Calculated properties

According to r2SCAN+U, MgCd2PuO6 (R3) has a first-neighbor distance r(Pu–O) of 2.07 Å, a first-neighbor distance r(Mg–O) of 2.08 Å and a first-neighbor distance r(Cd–O) of 2.21 Å.
At the PET-OMat-S (machine-learned potential) level, CaRhP (P-6m2) (remark: without LO-TO splitting) shows a highest optical phonon frequency at Γ of 363 cm^-1.
According to r2SCAN with spin–orbit coupling, holes in ordered Ba1.5Sr0.5Sn (Ibam) (remark: The undoped crystal's own electrons and holes change the coefficient by 10 μV/K or more up to 10¹⁸ per cm³ at 300 K, up to 10¹⁹ at 600 K and up to 10²⁰ at 900 K, and the second set's often at heavier doping and lower temperature too. Those values hang on the gap, and on giving electrons and holes the same relaxation time. r2SCAN usually makes a gap too narrow) has a Seebeck coefficient at 900 K and a carrier concentration of 1e+20 cm⁻³ of 174 μV/K and a Seebeck coefficient at 900 K and a carrier concentration of 1e+21 cm⁻³ of 67 μV/K.
According to hybrid DFT (HSE06), BaAs2O6 (P63/mcm) has a formation enthalpy of -1.81 eV/atom.
At the DFT (r2SCAN) level, CsScTe3O8 (P-1) shows a V_zz at the Cs nucleus of 5.40 ×10²¹ V/m², a cesium electric field gradient (EFG) asymmetry parameter of 0.70, an abs(C_Q) for Cs of 0.448 MHz and a position of the highest-frequency peak in the cesium NQR spectrum of 0.091 MHz.
According to r2SCAN+rVV10, a neutral Se vacancy in Na2GeSe3 (P21/c) (Se-rich) has an E_form of 1.42 eV.
According to DFT (r2SCAN), Mn2RuIr9 (P4/mmm) has a magnetic moment per atom of 0.00 μB per atom.
At the r2SCAN+rVV10 shifted to the HSE06 gap level, Cs4V2S7 (C2/m) shows a refractive index at 589 nm for light polarized at 17° to a of 2.63, a refractive index for 589 nm light polarised parallel to the b-axis of 2.86 and a refractive index n for 589 nm light polarised at 35° to the c axis of 3.50.
At the DFT (r2SCAN) level, La3ZnAlS7 (P63) (calculated at 600 K) shows a lattice thermal conductivity of 0.97 W/m·K, a lattice contribution to thermal conductivity in the isotopically pure limit of 0.98 W/m·K, a lattice thermal conductivity κ_L for 100 nm grains of 0.83 W/m·K, a lattice thermal diffusivity (D_lat) of 0.56 mm²/s, a volumetric heat capacity at constant volume of 1.73 MJ/(m³ K) and a heat-capacity-weighted phonon–phonon linewidth in per cent of frequency of 4.1.
According to DFT (r2SCAN), Pt9Si (Pmma) has a formation enthalpy of -0.24 eV/atom.
According to DFT (r2SCAN), SrPt3O4 (Pm-3n) has a g(E_F) of 0.13 per eV per atom.
At the Boltzmann equation in PET-MAD, on a structure that the potential relaxed and DFT didn't level, MgGeN2 (Pna21) (temperature: 300) shows an average lattice thermal conductivity at room temperature from the Boltzmann transport equation with a machine-learned potential of 63.33 W/m·K, a lattice thermal conductivity along the most conductive direction at room temperature from the Boltzmann transport equation with a machine-learned potential of 67.85 W/m·K, a MLIP-BTE phonon thermal conductivity at room temperature, minimised over all directions of 60.38 W/m·K, a lattice thermal conductivity anisotropy ratio κ_max/κ_min at room temperature (BTE, machine-learned potential) of 1.12, an isotopically pure mean κ_L at room temperature (MLIP, BTE) of 69.68 W/m·K and a mean relative phonon linewidth at room temperature (BTE, machine-learning potential) of 0.41 %.
At the DFT (r2SCAN) level, LaPd4In2 (I4/mmm) shows a ⟨v_F²⟩^(1/2) of 0.68 ×10⁶ m/s, a logarithmic average phonon frequency ω_log of 10 meV, an α²F(ω)/ω-weighted RMS phonon energy of 12 meV, a λ⟨ω²⟩ of 54 meV², a phonon energy at which the cumulative electron-phonon coupling λ(ω) reaches half its total of 9.5 meV and an energy of the highest-frequency phonon mode of 27 meV.
According to r2SCAN with HSE06 band edges, phosphorus on the silicon site in Cu2CdSiTeSe3 (Cm) has a full width at half maximum of the emission band at room temperature for hole capture at charge 0 of 0.24 eV.
According to r2SCAN+rVV10, tetragonal GeO2(101)/trigonal SrGeTeO6(11-20), lattice match 2 has an interfacial work of separation of 1.44 J m⁻², a shortest nearest-neighbor distance across the interface of 1.81 Å and an interfacial dipole of 0.717 eV.
According to optB88-vdW, iron on the ruthenium site in RuAl6 (Cmcm) (1 in every 4 substituted) (remark: doubtful: it includes the strain energy of another functional's geometry) has a substitution energy of 0.93 eV.
At the DFT (r2SCAN) level, CaAuZn2Al (Imm2) shows a free-carrier plasma energy without interband screening of 6.59 eV, a lowest principal unscreened plasma frequency of 6.09 eV, a lowest plasmon frequency of 11.11 eV, a plasmonic quality factor −ε_1/ε_2 at 633 nm of 0.99, a fraction of incident sunlight absorbed by an opaque specimen of 27 % and a fraction of daylight transmitted by a 10-nm-thick film of 31 %.
According to r2SCAN+U+rVV10, Fe(N2H5)2(SO4)2 (P-1) has a per-axis rms displacement of N atoms from equilibrium at 298 K of 0.122 Å, a per-axis rms displacement of H atoms from equilibrium at 298 K of 0.190 Å and a per-axis rms displacement of O atoms from equilibrium at 298 K of 0.133 Å.
At the DFT (r2SCAN) level, Y3GaO6 (Cmc21) shows a heat capacity per unit mass at room temperature of 0.461 kJ/(kg K).
According to the study of a defect (r2SCAN, against HSE06's band edges), Fe on Sb's site in La3Sb5O12 (I-43m) has a defect formation energy at mid-gap under the most favorable growth conditions of 1.02 eV.
According to DFT (r2SCAN), L10 martensite Ni2FeGa has a V_zz at the Ga nucleus of 1.11 ×10²¹ V/m², a gallium electric field gradient (EFG) asymmetry parameter of 0.00, an abs(C_Q) for Ga of 4.60 MHz and a position of the highest-frequency peak in the gallium NQR spectrum of 2.30 MHz.
At the DFT (r2SCAN) level, Ta4Fe4Si7 (I4/mmm) shows a size of the spin moment per iron atom with spin-orbit interaction included of 1.57 μB.
According to DD-r2SCANH+SOC, C4H7I2NTe2 (Cc) has a calculated smallest valence-to-conduction band gap at the same k-point of 2.967 eV.
At the r2SCAN+rVV10 and r2SCAN level, Cs4PbCl6 (R-3c) shows a Froehlich coupling parameter of the electron polaron of 5.63, a Fröhlich polaron coupling constant for holes of 14.7 and an average LO phonon energy of 21 meV.
According to DFT (r2SCAN), Rh2PdAl (I4/mmm) (constrained to the Rh2PdSn lattice) (remark: doubtful) has a phonon-limited basal-plane resistivity at room temperature of 98.84 micro-ohm cm, a phonon resistivity ρ_ph parallel to c at room temperature of 106.2 micro-ohm cm, an EPC constant λ of 1.274 and an electron mean free path at room temperature of 1.364 nm.
At the DFT-LDA level, Mn3N2 (I4/mmm) (+2% (001) biaxial strain) (remark: not the ground state) shows a density of states within about 0.2 eV of the Fermi energy of 0.854 states/eV per atom, a spin polarisation in the vicinity of the Fermi level of -6.36 %, a maximum local spin moment of 2.498 μB, a MAE per atom (> 0 for easy axis) of -0.195 meV per atom, a uniaxial magnetocrystalline anisotropy constant K_u (positive for easy axis) of -3.284 MJ/m³ and an element-resolved orbital moment for the most magnetic element of 0.008 μB. As measured, unstrained Mn3N2 (I4/mmm) has an ordered moment of 3.4 μB (for Mn, 11 K, neutron powder diffraction).
At the HSE06 with spin–orbit coupling level, electrons in Cs2HgF4 (I4/mmm) shows a Seebeck coefficient at 600 K and a carrier concentration of 1e+18 cm⁻³ of -516 μV/K, a Seebeck coefficient at 600 K and a carrier concentration of 1e+19 cm⁻³ of -320 μV/K, a Seebeck coefficient at 600 K and a carrier concentration of 1e+20 cm⁻³ of -142 μV/K and a Seebeck coefficient at 600 K and a carrier concentration of 1e+21 cm⁻³ of -41 μV/K.
According to DFT (r2SCAN), a dilute Ru solute in tau-MnAl (remark: it replaces Mn) has a heat of solution ΔH_sol at the solubility limit of 0.47 eV, a change in volume on solute incorporation of -0.4 Å³ per solute atom and a magnetic moment m of the solute of 0.5 μB.
At the DFT (r2SCAN) level, CaBiO3 (C2/m) shows an average electron effective mass of 0.45 m0.
According to DFT (r2SCAN), ScAg3Au12 (P4/mmm) has a g(E_F) of 0.34 per eV per atom.
According to DFT (r2SCAN), Ca2PdPt3 (R-3m) has a g(E_F) of 0.65 per eV per atom.
According to r2SCAN with spin–orbit coupling, electrons in Sr2Ca2Bi2O (I4/mmm) (remark: The undoped crystal's own electrons and holes change the coefficient by 10 μV/K or more up to 10¹⁸ per cm³ at 900 K, and the second set's often at heavier doping and lower temperature too. Those values hang on the gap, and on giving electrons and holes the same relaxation time. r2SCAN usually makes a gap too narrow. HSE06 gives these bands a gap of 0.75 eV) has a Seebeck coefficient at room temperature and a carrier concentration of 1e+18 cm⁻³ of -321 μV/K, a Seebeck coefficient at room temperature and a carrier concentration of 1e+19 cm⁻³ of -143 μV/K and a Seebeck coefficient at room temperature and a carrier concentration of 1e+20 cm⁻³ of -43 μV/K.